Calculated properties

SrCoNi (#74) by r²SCAN → density of states at the Fermi level 0.55 per eV per atom
Mg2CrTa2O8 (P-1) by r2SCAN+U → elastic constant C24 -23.2 GPa, elastic constant C25 2.0 GPa, elastic constant C26 9.8 GPa, elastic constant C34 -28.2 GPa, elastic constant C35 23.9 GPa, elastic constant C36 6.3 GPa
Cu3AsSe4 (#215) by PET-OMat-S (machine-learned potential) → volume 22 Å³ per atom
SnO2, B migration by the interstitial mechanism, rutile, charge +3 by CCSD(T) embedded in RPA+ (remark: this method missed its lab check) → migration energy barrier in the [0 0 1] direction 1.03 eV
glassy In2O3-ZnO-GeO2 (21.1 mol% ZnO and 16.3 mol% GeO2, balance In2O3) by r2SCAN+rVV10 (remark: a learned potential made the glass) → site-averaged Ge Born charge 3.52 e, site-averaged In Born charge 3.24 e, site-averaged O Born charge -2.11 e, site-averaged Zn Born charge 2.16 e
Ca4Pd3Si (#25) by r²SCAN → bulk modulus 48 GPa
Sb4Te3 (R-3m), -0.75% biaxial strain in the (0001) plane by r2SCAN+D3(BJ) → volume 32 Å³ per atom [expt.: unstrained Sb4Te3 (R-3m): volume 31.50 Å³/atom (293 K, diffraction)]
CaAl9Bi2Sb7Te (R3m) by r2SCANh → volume 30 Å³ per atom